First-principles data

At the r²SCAN level, spinel MgRh2O4 shows a theoretical least direct gap of 1.59 eV.

According to HSE06, CsAgCl2 [P4/nmm] has a theoretical least direct gap of 4.11 eV.

At the r²SCAN level, LaMn2P2 [I4/mmm] shows a density of 5.57 g/cm³, an energy above competing phases of 9 meV/atom, a cohesive energy of 4.48 eV/atom and a states at Fermi level of 0.45 per eV per atom.

According to GFN1-xTB (tight binding), wurtzite boron phosphide [P6_3mc] (+1.6% (11-20) biaxial strain) has a hole mass (harmonic mean over directions) of 0.292 m_e, an energy relative to the unstrained cell of 7.655 meV/atom and a mean in-plane stress, positive in tension of 6.225 GPa.

At the PET-OMAD-S (machine-learned potential) level, TaSiC2 [P3m1] shows an elastic constant C44 of 48.41 GPa, a Poisson's ratio (Hill average) of 0.321, a longitudinal speed of sound in a polycrystal of 6.243 km/s, a transverse speed of sound in a polycrystal of 3.209 km/s and an elastic Debye temperature of 464.5 K.

According to LDA, fluorite CdF2 [Fm-3m] has a volume of 12.3 Å³ per atom. In the lab, CdF2 (Fm-3m) shows a volume of 13.03 Å³/atom (diffraction).

At the r²SCAN level, Sn4P3S [Pm-3m] shows a formation energy of -0.09 eV per atom.

According to r²SCAN+U, LiFe2F6 [P1] has a formation energy of -2.70 eV per atom.

According to r²SCAN, CoPSe [P213] has a bulk modulus of 144 GPa.

At the r²SCAN level, Ba4ZnTiOs2O12 [P4/mmm] shows a volume of 13.1 Å³ per atom.

At the r²SCAN+rVV10 level, PbBrCl3 [C2/m] shows a theoretical band gap of 2.26 eV.

According to r²SCAN, Ca2PtZn [Pmc2_1] has a formation energy of -0.71 eV per atom.

At the PBEsol level, Sn2SiC [Cm] shows a volume of 19.3 Å³ per atom.

According to PET-OMAD-S (machine-learned potential), GaAlP2 [P-4m2] (+3.6% (110) biaxial strain) has a volume of 21.0 Å³ per atom.

According to HSE06, double perovskite Ba2YSbO6 has a theoretical least direct gap of 5.83 eV, a density of 6.48 g/cm³ and an energy above competing phases of -95 meV/atom.

According to PBEsol, CrMo [Pm-3m] has a density of 9.243 g/cm³, a mean distance to the nearest neighbour of 2.585 Å, a mean distance from Cr to its 8 nearest neighbours of 2.585 Å and a mean distance from Mo to its 8 nearest neighbours of 2.585 Å.